DFT results

honeycomb sodium iridate by LAK (remark: without LO-TO splitting) -> top zone-centre optical mode 588 cm⁻¹
RuCo4Cu4 [#139] by SevenNet-l3i5 (machine-learned potential) (remark: without LO-TO splitting) -> top zone-centre optical mode 321 cm⁻¹
Au7AgCoSn3 [Imm2] by PET-OMat-S (machine-learned potential) (remark: without LO-TO splitting) -> top zone-centre optical mode 144 cm⁻¹
ZnMn4O8 [#166] by r2SCAN+U (remark: without LO-TO splitting) -> top zone-centre optical mode 600 cm⁻¹
LuNb6Cl18 [R-3] by r2SCAN+rVV10 (remark: without LO-TO splitting) -> top zone-centre optical mode 379 cm⁻¹
beryllium oxide (BeO) [#223] by PBEsol (remark: without LO-TO splitting) -> top zone-centre optical mode 1020 cm⁻¹ [experiment: BeO (bromellite, P63mc): highest zone-centre phonon = 1097 cm⁻¹ (Raman)]
MgInCrO4 [P4122] by r2SCAN+U (remark: without LO-TO splitting) -> top zone-centre optical mode 636 cm⁻¹
cubic antiperovskite Rb3OBr by r2SCAN+rVV10 (remark: has imaginary modes; without LO-TO splitting) -> top zone-centre optical mode 204 cm⁻¹
KCuZrSe3 [#63] by r2SCAN (remark: without LO-TO splitting) -> top zone-centre optical mode 233 cm⁻¹
SbNO [#9], under biaxial strain of +0.5% in the (001) plane by BEEF-vdW (remark: without LO-TO splitting) -> top zone-centre optical mode 812 cm⁻¹
YSeI [#59], (001) in-plane biaxial strain of -3%, no out-of-plane cell relaxation by optB88-vdW (remark: without LO-TO splitting) -> top zone-centre optical mode 236 cm⁻¹
InBF4 [Pnma] by r2SCAN (remark: without LO-TO splitting) -> top zone-centre optical mode 1136 cm⁻¹
Ti5In [#189], under biaxial strain of -1% in the (0001) plane by PBEsol (remark: without LO-TO splitting) -> top zone-centre optical mode 261 cm⁻¹
Ti2WIn [P4/mmm] by PBEsol (remark: without LO-TO splitting) -> top zone-centre optical mode 285 cm⁻¹
Hf2Zr2CN [#65] by PET-OMAD-S (machine-learned potential) (remark: without LO-TO splitting) -> top zone-centre optical mode 628 cm⁻¹
TiGeO4 [#119] by r2SCAN (remark: without LO-TO splitting) -> top zone-centre optical mode 762 cm⁻¹
GePbC [#109] by LDA (remark: without LO-TO splitting) -> top zone-centre optical mode 616 cm⁻¹
KAgZn2F6 [#123] by PET-MAD-S 1.6 (machine-learned potential) (remark: without LO-TO splitting) -> top zone-centre optical mode 497 cm⁻¹
Pb5C4Ge [#8] by PBEsol (remark: without LO-TO splitting) -> top zone-centre optical mode 514 cm⁻¹
CaHgCl2 [R-3m], +2.25% shear strain between [0001] and [11-20] by r2SCAN (remark: without LO-TO splitting) -> top zone-centre optical mode 267 cm⁻¹
ZrRhGa [P-62m] by r2SCAN (remark: has imaginary modes; without LO-TO splitting) -> top zone-centre optical mode 223 cm⁻¹
zinc-blende gallium arsenide [#216] by RPBE (remark: without LO-TO splitting) -> top zone-centre optical mode 244 cm⁻¹ [experiment: highest zone-centre phonon = 268.2 cm⁻¹ (far-infrared ellipsometry)]
AuCuSb [#216], lattice fixed to that of AuSnSb by PBEsol (remark: without LO-TO splitting) -> top zone-centre optical mode 79 cm⁻¹
Ga2AlSb3 [C2221] by r2SCAN (remark: without LO-TO splitting) -> top zone-centre optical mode 318 cm⁻¹